First-principles data

When Cu2MgSnS4 (copper magnesium tin sulfide) (I-42m) is calculated with r2SCAN + spin-orbit coupling (remark: The undoped crystal's own electrons and holes change the coefficient by 10 μV/K or more up to 10¹⁸ per cm³ at 600 K and up to 10¹⁹ at 900 K, and the second set's often at heavier doping and lower temperature too. Those values, of which some even have their sign reversed, hang on the gap, and on giving electrons and holes the same relaxation time. r2SCAN usually makes a gap too narrow. HSE06 gives these bands a gap of 1.47 eV), the intrinsic Seebeck coefficient at 300 K with DOS scattering is -997 μV K⁻¹, the intrinsic Seebeck coefficient at 600 K with DOS scattering is -488 μV K⁻¹ and the intrinsic Seebeck coefficient at 900 K with DOS scattering is -312 μV K⁻¹.
We ran r²SCAN on Nb3BP (Cmcm) and found that its real part of the relative permittivity at 633 nm is 3.6 and its Im(ε) at 633 nm is 22.
We ran r²SCAN on a substitutional silicon impurity at the titanium site in melt-quenched amorphous Ti33.33O66.67 (at.%) (averaged over sites) (remark: the same calculation in HSE06 failed its lab check; a learned potential made the glass) and found that its (0/+1) CTL above the VBM is 0.28 eV, its (-1/0) CTL above the VBM is 2.90 eV and its (-2/-1) CTL above the VBM is 3.04 eV.
We ran r²SCAN on Cu3Mo2O9 (P-1) (at T = 300 K) and found that its volumetric heat capacity at constant volume is 2.33 MJ/(m³ K).
We ran HSE on a substitutional aluminum impurity at the titanium site in lithium niobate-type magnesium titanium trioxide (remark: further charges may be stable) and found that its (-1/0) CTL above the VBM is 0.98 eV and its (-1/0) CTL below the CBM is 4.13 eV.
We ran r²SCAN on a neutral Sr vacancy in SrCo2Al9 (P6/mmm) (Sr-rich) and found that its ΔEf is 2.71 eV.
When N on Te's site in CsHoZnTe3 (Cmcm) (site 8f at 0 0.38 0.56) is calculated with r2SCAN+rVV10 with HSE06 band edges (remark: further charges may be stable; 4f levels left out), the (-1/+1) CTL above the VBM is 0.13 eV and the (-1/+1) CTL below the CBM is 1.94 eV.
When TaSe2 (tantalum(IV) selenide) (P-6m2) is calculated with r2SCAN+rVV10, the volume per atom is 22.3 Å^3/atom. When TaSe2 (P63/mmc) is measured, the volume is 21.67 Å³/atom (diffraction).
We ran r²SCAN on KLi3GeO4 (P-1) and found that its static relative permittivity is 7.8.
When antisite aluminum on the calcium sublattice in Ca3Al2As4 (C2/c) (4e (0, 0.1, 0.25), under optimal growth conditions for forming this defect) is calculated with r2SCAN with HSE06 band edges, the E_f(q = +1, EF = E_VBM) is 0.86 eV, the E_f(q = 0, EF = E_VBM) is 1.75 eV and the E_f(q = -1, EF = E_VBM) is 2.96 eV.
We ran HSE on Mn3WO6 (R-3) (uniaxial strain ∥ [11-20]: -1%) (remark: not the ground state) and found that its net spin moment is 1.50 Bohr magnetons per atom.
When Mg4Al3 (C2/m) is calculated with r²SCAN, the average net Bader charge per Mg atom is 1.40 e and the average net Bader charge per Al atom is -1.87 e.
When PbSn4SeTe4 (I4mm) is calculated with HSE, the volume per atom is 32.1 Å^3/atom.
We ran HSE on interstitial H in Na2Te2O5 (C2/c) (remark: further charges may be stable) and found that its (-1/+1) CTL above the VBM is 3.15 eV and its (-1/+1) CTL below the CBM is 0.94 eV.
We ran r2SCAN+rVV10 on melt-quenched amorphous Si0.68Ca0.32O0.517N0.775 (remark: a learned potential made the glass) and found that its high-frequency dielectric constant is 3.51 and its ε_static is 10.4.
When C2Cl4N3P (Cmcm) (at 1.5 GPa) is calculated with PET-MAD-S 1.6+D3(BJ) (machine-learned potential), the volume per atom is 17.6 Å^3/atom.
We ran r²SCAN on RhGa (P213) and found that its ε2 at 0.5 eV excluding the intraband (Drude) term is 80, its ε2 at 0.75 eV excluding the intraband (Drude) term is 30, its ε2 at 1 eV excluding the intraband (Drude) term is 32, its ε2 at 1.25 eV excluding the intraband (Drude) term is 27, its ε2 at 1.5 eV excluding the intraband (Drude) term is 35 and its ε2 at 2 eV excluding the intraband (Drude) term is 24.
When CoZnI3Br (P1) is calculated with r2SCAN+D3(BJ) (remark: without LO-TO splitting), the highest Γ-point phonon frequency is 242 cm-1.
When Zr3ZnO (Cmcm) is calculated with r²SCAN, the plasma frequency ωp is 3.5 eV, the ⟨v_F²⟩^(1/2) is 0.36 ×10⁶ m/s, the DOS at EF summed over both spin channels is 0.60 per eV per atom, the electron-phonon coupling strength is 0.50, the transport electron-phonon coupling constant is 0.58 and the λtr-weighted median phonon energy is 17 meV.
We ran r2SCAN+rVV10 on La5AlS4 (I4/m) and found that its real part of the relative permittivity at 633 nm is -0.90 and its Im(ε) at 633 nm is 7.4.
We ran r²SCAN on Hf on Al's site next to La on Al's site in alpha-Al2O3 (R-3c) (remark: some electrons of Hf_Al–La_Al(-2) may be the host's own; the host may rearrange around Hf_Al–La_Al(-2)) and found that its (-2/-1) CTL above the VBM is 7.13 eV.
When C2H4N8O6 (P-1) is calculated with HSE, the calculated E_gap is 4.31 eV.
When Ba2MgSi2O7 (C2/c) is calculated with r²SCAN, the vibrational contribution to the free energy at 50 K is 77 meV per atom, the vibrational contribution to the free energy at 100 K is 75 meV per atom, the vibrational contribution to the free energy at 200 K is 65 meV per atom, the vibrational contribution to the free energy at 298 K is 48 meV per atom, the vibrational contribution to the free energy at 600 K is -38 meV per atom and the vibrational contribution to the free energy at 1000 K is -206 meV per atom.
We ran GGA-PBEsol on La3S4 (Cmmm) and found that its bulk modulus B is 57 GPa. Measurements on La3S4 (I-43d) find a bulk modulus of 71.3 GPa (experimental value quoted in Table 1).